Compound	Symmetry	Case	observed	Theory	Remark	Result
CoMnGe	P6$_3$/mmc, #194	-2.25% uniaxial strain along [11-20], other dimensions held	unstrained CoMnGe (P63/mmc): net moment 0.927 μB/atom	HSE06	-	net spin moment 1.54 Bohr magnetons per atom
MgZnSeS	R3m	(10-14) surface, ending in Zn over SeS and, on the other side, ending in Mg over SeS	-	r2SCAN	-	mean surface energy γ 0.70 J/m²; E$_{SS}$ − E$_V$ (filled surface states) 0.34 eV; mean surface stress (f$_{xx}$ + f$_{yy}$)/2 (tension positive) 0.4 N/m
RuNa$_2$O$_3$	C2/c, #15	(111) slab, terminated by O over O and Na$_3$Ru	-	r2SCAN	-	shift of the outer O atoms toward the vacuum, relative to the slab midplane -0.17 Å
BaMg2P2	I4/mmm	-	-	HSE06	-	computed E$_g$ 1.31 eV
MnTaSi	P$\bar{6}$2m, #189	-	-	r2SCAN	-	computed E$_g$ 0.00 eV
Sn$_2$GaZr$_5$	I4/mcm, #140	-	-	r2SCAN	metallic, and in good metals electrons carry most of the heat	B/G ratio 1.99; P-wave velocity V$_P$ 5.09 km s⁻¹; transverse elastic wave velocity v$_t$ 2.79 km s⁻¹; average acoustic velocity 3.11 km s⁻¹; Debye temperature θ$_D$ 333 K; minimum phonon thermal conductivity 0.77 W m-1 K-1
cubic thallium manganese trichloride	-	-	-	r2SCAN	-	cohesive energy 3.30 eV/atom
LaSbS3	P21/c	-	-	HSE06	-	computed monolayer bandgap E$_g$ 3.12 eV
otavite (cadmium(II) carbonate)	R$\bar{3}$c, #167	-	bulk modulus 98 GPa (powder, 295 K, X-ray P-V data to 7.3 GPa)	r2SCAN	-	bulk elastic modulus 107 GPa
NiPdB$_2$O$_6$	R$\bar{3}$, #148	temperature: 300	-	r2SCAN+U	-	Γ$_{4ph}$/Γ$_{total}$ of heat-carrying phonons at 300 K (r2SCAN+U, BTE) 3.4 %; r2SCAN+U BTE phonon MFP at 50% thermal conductivity accumulation at 300 K 89.3 nm; enhancement of lattice thermal conductivity by isotopic purification at 300 K (r2SCAN+U) 3.3 %
osmium disilicide	Fm$\bar{3}$m, #225	-	-	HSE06	-	lowest zone-center optical phonon frequency (negative if imaginary) 241.0 cm-1
VPuInCl$_6$	P$\bar{3}$1c, #163	-	-	r2SCAN+U+rVV10	-	m$_h$* (∥ c) 44 m_e
FeIr3	Pm-3m	+1.6% uniaxial strain along [001]	-	LDA	-	net spin moment 0.00 Bohr magnetons per atom
C$_{10}$H$_{13}$NO$_5$	P$\bar{1}$, #2	-	-	r2SCAN+rVV10	-	atomic volume 8.6 Å^3/atom
Bi$_2$TeS$_2$	R$\bar{3}$m, #166	-	-	r2SCAN+rVV10	-	electron effective mass 0.21 m_e
WC-type NbN	P-6m2	neutral N vacancy, N-rich	-	r2SCAN	-	energy of formation with atoms fixed at their unrelaxed positions 4.75 eV; ΔM$_{tot}$ 0.0 μB
PrGeSi	Imma	-	-	r2SCAN	-	reflectivity (450 nm) 53 %; reflectivity (550 nm) 58 %; reflectivity (633 nm) 62 %; reflectivity (650 nm) 63 %
hafnium(IV) oxide	Pca2$_1$, #29	(Ti$_\text{Hf}$ + Y$_\text{Hf}$) complex	-	HSE06	the host may rearrange around Ti_Hf–Y_Hf(+1); the host may rearrange around Ti_Hf(+2); the host may rearrange around Y_Hf(+1)	association energy for Fermi level at the host's own trapped hole's level (energy released on pairing) 0.11 eV
LaB2O4Cl	P-1	-	-	r2SCAN	-	unsigned quadrupole coupling constant (QCC) of Cl 6.94 MHz; highest nuclear quadrupole resonance frequency of chlorine 3.67 MHz
V$_8$RuCu$_7$O$_{32}$	P1, #1	-	-	HSE06+D3	-	atomic volume 10.5 Å^3/atom
Pd$_3$SrSe$_4$	Pm$\bar{3}$n, #223	-	-	HSE06	-	computed E$_g$ 0.00 eV
Zn$_2$SrBaGe$_2$	P$\bar{3}$m1, #164	-	-	r2SCAN	-	unscreened free-electron (Drude) plasma energy 1.75 eV; smallest principal value of unscreened ħω_p 0.90 eV; energy of the lowest-lying plasmon 11.22 eV; total solar absorptance of an opaque surface 56 %; light transmittance τ$_v$ of a 10 nm layer 29 %; hyperbolic spectral bandwidth Δ(ħω) 0.00 eV
Li3CuZr2S6	C2/m	-	-	r2SCAN	-	Cu-site V$_{zz}$ 3.09 ×10²¹ V/m²; EFG asymmetry parameter η at the Cu site 0.07; unsigned quadrupole coupling constant (QCC) of Cu 16.4 MHz; highest nuclear quadrupole resonance frequency of copper 8.22 MHz; Zr-site V$_{zz}$ -0.83 ×10²¹ V/m²; EFG asymmetry parameter η at the Zr site 0.10
C11H14N2O5	P21	-	-	r2SCAN+rVV10	-	C$_{11}$ 33.8 GPa; C$_{12}$ 12.2 GPa; C$_{13}$ 6.8 GPa; C$_{22}$ 19.4 GPa; C$_{23}$ 7.5 GPa; C$_{33}$ 12.3 GPa